{"formula": "zinc-blende CuBr", "case": "under 0.5 GPa", "xc": "r2SCAN", "volume per atom [Å3/atom]": 22.7, "measured": "CuBr (F-43m) at ambient pressure: volume = 23.03 Å³/atom (diffraction)"}